First-principles data

intermetallic Pd2Ga2Al (space group P-3m1, No. 164) | r2SCAN (remark: metallic, and in good metals electrons carry most of the heat) | electronic thermal conductivity by Wiedemann Franz at 300 K 80 W/(m K) | bulk over shear modulus 2.55 | longitudinal sound speed 5.07 km/s | transverse sound speed 2.57 km/s | mean sound speed 2.88 km/s | Debye temperature 341 K | minimum lattice thermal conductivity 0.89 W/(m K)
Pnma GdGaO3(100)/Fm-3m Na2Te(110) heterojunction | r2SCAN+rVV10 with HSE06 band edges (remark: 4f levels left out) | valence offset (film less substrate) -2.35 eV | conduction offset (film less substrate) 0.76 eV
SbTeI (space group C2/m, No. 12), at 300 K | r2SCAN+rVV10 | median free path (heat carriers) 11 nm | median speed (heat carriers) 1.3 km/s | median lifetime (heat carriers) 8.9 ps
sodium cerium rhodium sulfide (Na3CeRh2S6) (space group C2/m, No. 12) | r2SCAN | volume 19.6 Å³ per atom
MoCoSi (space group P4/nmm) | PET-OMat-S (machine-learned potential) (remark: without LO-TO splitting) | top optical phonon 422 cm⁻¹
Ta3Al2Si4 (space group C2) | r2SCAN | unscreened plasma energy of free electrons 3.77 eV | least unscreened plasma energy over polarisations 3.43 eV | lowest plasmon 19.98 eV | sunlight absorbed by an opaque piece 51 % | daylight through a 10 nm film 27 % | width of hyperbolic range 0.00 eV
intermetallic V6W3Mo (space group P21/m, No. 11) | r2SCAN | states at the Fermi level per eV per atom of its element (V 3d) 0.90 | states at the Fermi level per eV per atom of its element (W 5d) 0.51 | states at the Fermi level per eV per atom of its element (Mo 4d) 0.43
strontium indium silicide (Sr2InSi) (space group Amm2, No. 38) | r2SCAN | nearest neighbours (In–Si) 2.75 Å | nearest neighbours (Sr–Si) 3.37 Å | nearest neighbours (Sr–In) 3.41 Å
CoSr2TeO6 (space group P21/c, No. 14) | r2SCAN+U | rms displacement at 298 K (Sr, a) 0.083 Å | rms displacement at 298 K (Sr, b) 0.087 Å | rms displacement at 298 K (Sr, c) 0.084 Å | rms displacement at 298 K (Co, a) 0.069 Å | rms displacement at 298 K (Co, b) 0.070 Å | rms displacement at 298 K (Co, c) 0.071 Å
intermetallic VCrIrPt (space group Pmmm, No. 47) | r2SCAN | elastic constant (C44) 199 GPa | elastic constant (C55) 172 GPa | elastic constant (C66) 150 GPa
Ge2PtSe5S (space group Cm, No. 8) | HISS | calculated band gap 1.15 eV
InGaAs2 channel with a Hf0.8Al0.2O1.16N0.5 dielectric | dielectric-dependent PBE0 (remark: a learned potential made the glass; this method failed its lab check) | calculated insulator gap 4.319 eV
hexagonal C40 TiSi2 | r2SCAN | plasma energy (a) 5.3 eV | plasma energy (c) 4.4 eV [measured: TiSi2 (Fddd): plasma energy = 4.2 eV (Drude fit to optical constants)]
(31-3) intermetallic Mn2Pd5Au5 surface (space group C2/m, No. 12) | r2SCAN+rVV10 | surface energy 1.57 J/m²
sodium thallium oxide (Na3TlO2) (space group Pnma, No. 62) | r2SCAN with spin–orbit coupling | valence spin splitting 0.00 meV | valence spin splitting coefficient α 0.00 eV Å | conduction spin splitting 0.00 meV | conduction spin splitting coefficient α 0.00 eV Å
hafnium tantalum vanadium germanide (Hf2TaVGe2) (space group Immm, No. 71) | r2SCAN | interband ε2 (0.5 eV) 39 | interband ε2 (0.75 eV) 34 | interband ε2 (1 eV) 31 | interband ε2 (1.25 eV) 29 | interband ε2 (1.5 eV) 25 | interband ε2 (2 eV) 23
ZrNi9Zn2 (space group R-3m) | r2SCAN | net moment 0.24 μB per atom
alpha-RuP4 (space group P21/c), at 300 K | r2SCAN | median free path (heat carriers) 86 nm | median speed (heat carriers) 4.2 km/s | median lifetime (heat carriers) 18 ps
intermetallic Ti2Rh5Pt (space group Pbam, No. 55) | r2SCAN | colour CIELAB (L*) 84 | colour CIELAB (a*) 4 | colour CIELAB (b*) -5 | colour CIELAB (C*) 6
iron boride (FeB4) (space group Immm, No. 71) | r2SCAN | states at the Fermi level 0.15 per eV per atom
aluminum tantalum oxide (AlTaO4) (space group P2/c, No. 13) | r2SCAN | shear modulus 112 GPa | Young's modulus 289 GPa
intermetallic MgHf2In (space group P4/mmm, No. 123) | PBEsol | density of states within about 0.4 eV of the Fermi level 0.823 states/eV per atom
Sc2Pd2Ag (space group C2/c) | r2SCAN | permittivity at 633 nm (ε1) -1.7 | permittivity at 633 nm (ε2) 14
Nb2GeSiSb2 (space group P-4m2, No. 115) | r2SCAN | bulk modulus 137 GPa
Sr8Pd2Ga (space group Cm) | r2SCAN | volume 39.9 Å³ per atom
w-AlN, carbon–vacancy complex (C_N–Va_Al) | r2SCAN (remark: C_N–v_Al(+4) can rearrange into a lower defect; C_N–v_Al(+4) may not be converged; C_N–v_Al can rearrange into a lower defect; v_Al can rearrange into a lower defect) | binding energy (positive if they attract) (C_N(+3) + v_Al(+1) → C_N–v_Al(+4)) 6.68 eV
Al4GaAs3Sb2 (space group R3m, No. 160) | PET-OMAD-S (machine-learned potential) | lowest optical phonon at the zone centre (negative if imaginary) 38.74 cm⁻¹ | mean lattice thermal conductivity at 300 K 23.76 W/(m K) | lattice thermal conductivity across the c axis at 300 K 28.23 W/(m K) | mean lattice thermal conductivity at 300 K with a single isotope of each element 24.05 W/(m K)
intermetallic TiMnRuGa (space group F-43m, No. 216), double counting: fixed, bands: pbesol, kelvin: 600 | PBEsol+DMFT at 600 K with a fixed double counting, paramagnetic | paramagnet's gap by DMFT 0.0 eV | lasting local moment by DMFT 2.30 μB | instantaneous local moment by DMFT 2.82 μB
intermetallic CaPd4In2Al (space group R-3m, No. 166) | r2SCAN | interband ε2 (0.5 eV) 73 | interband ε2 (0.75 eV) 22 | interband ε2 (1 eV) 13 | interband ε2 (1.25 eV) 12 | interband ε2 (1.5 eV) 11 | interband ε2 (2 eV) 8.3
Ag(111) on Sr-ended SrHfO3(010) (orthorhombic perovskite structure) | r2SCAN+rVV10 (remark: this method failed a lab check: a work of adhesion's change between two substrates) | work of separation 0.71 J/m² | work of adhesion (at most twice the metal's surface energy) 0.71 J/m² | contact angle 115 degrees
lanthanum iron silver carbide (La2FeAgC) (space group P4/mmm, No. 123) | r2SCAN | largest spin moment within a sphere 2.11 μB
C8HCsN4O2 (space group P-1) | r2SCAN+rVV10 | distance to the next valence band 0.01 eV